According to r2SCAN+U, Eu2VO4 (europium vanadium oxide) in #12 has an average Bader volume of Eu of 16.5 Å3, an average Bader volume of V of 7.1 Å3 and an average Bader volume of O of 12.6 Å3. According to r2SCAN+U, H2 Mo1 Np1 O6 in #2 has an E_form of -2.1 eV atom⁻¹. According to r2SCAN, the La-Cu-In compound LaCuIn in #189 has an In 5s orbital occupancy per atom of 1.2, an indium 5s band centre (filled states only, Fermi level at zero) of -5.59 eV, an In 5p orbital occupancy per atom of 2.3 and an indium 5p band centre (filled states only, Fermi level at zero) of -2.12 eV. At the r2SCAN level, Al2 S2 Se2 Sr1 in #66 (remark: doubtful) shows an electron effective mass m* of 0.66 m_0. At the r2SCAN+rVV10 level, Ba8Sb5Br in I-4 shows a calculated band-gap energy of 1.2 eV. At the r2SCAN+rVV10 level, the TiH2(101) (I4/mmm)/NbAs(103) (I41md) interface shows an interfacial work of separation of 1.84 J/m2, a shortest nearest-neighbour distance across the interface of 2.00 Å and a contact potential difference (CPD) of -0.73 eV. According to r2SCAN with HSE06's shift, amorphous Se-Te-Si-As (10 at.% Te, 6 at.% Si and 5 at.% As, balance Se) (remark: a learned potential made the glass) has an index of refraction (n) for 1550 nm light of 2.818. At the r2SCAN shifted to the HSE06 gap level, K3Tl2InO6 in C2/m shows an index of refraction at 589 nm for light polarized perpendicular to the ab-plane of 2.02, a refractive index at 589 nm for light polarized along b of 2.17 and a n (E ∥ a, λ = 589 nm) of 2.17. According to r2SCAN, La2RhAu2 in C2/m has a calculated band gap with SOC of 0.00 eV. At the r2SCAN with HSE06 band edges level, Mg replacing Dy (Mg(Dy)) in Dy2 O1 S2 in #14 (on the 4e position, fractional coordinates 0.08, 0.14, 0.32) (remark: further charges may be stable) shows a FWHM at room temperature of the luminescence from electron capture by a centre of charge 0 of 0.49 eV. According to HSE06 + spin-orbit coupling, holes in K2Au2SnS4 in P-1 has a S at carrier concentration 1e+18 cm⁻³ and T = 300 K of 521 μV/K, a S at carrier concentration 1e+19 cm⁻³ and T = 300 K of 324 μV/K, a S at carrier concentration 1e+20 cm⁻³ and T = 300 K of 143 μV/K and a S at carrier concentration 1e+21 cm⁻³ and T = 300 K of 29 μV/K. At the r2SCAN level, La2Pd2Si in Immm shows an ε_1 at 633 nm of 4.5 and a dielectric loss factor ε″ at 633 nm wavelength of 19. According to r2SCAN, Mo2Fe3Si (molybdenum iron silicide) in #194 has a maximum local magnetic moment of 2.48 μB, a magnetization of 1.13 T, an absolute spin polarisation at the Fermi level of 9 % and an energy of the lowest non-ferromagnetic order relative to the ferromagnetic state of 15 meV per magnetic atom. At the r2SCAN+rVV10 level, the (111) surface plane of Cs2TaCl6 (cesium tantalum chloride) in #225 (terminated by Cs over 3 Cl) shows an azimuthally averaged tensile surface stress of 0.2 N/m. When BiFeO3 (R3c) is measured, the refractive index is 2.6 (film, at 635 nm, transmission). When BiFeO3 (R3c) is measured, the size of the birefringence is 0.34 (at 550 nm, optically negative, 297 K, retardation measured on an oblique cut). According to r2SCAN+U shifted to the HSE06 gap, BiFeO3 in C2/c has a n(0) of 2.47, an electronic contribution to the dielectric constant of 6.08, an optical constant n at 589 nm of 2.60, an optical birefringence (λ → ∞) of 0.071, a birefringence at a wavelength of 589 nm of 0.089 and a V-number of 14. According to r2SCAN, the Sc-Ag-Ga compound ScAgGa in #12 has a ħω_p (intraband, unscreened) of 4.12 eV, a lowest of the three principal unscreened plasma energies of 3.58 eV, a lowest plasmon frequency of 12.85 eV, a localized surface plasmon resonance quality factor −ε_1/ε_2 at 633 nm of 0.16, a solar absorptance at zero transmittance of 44 % and a visible light transmittance of a 10 nm film of 35 %.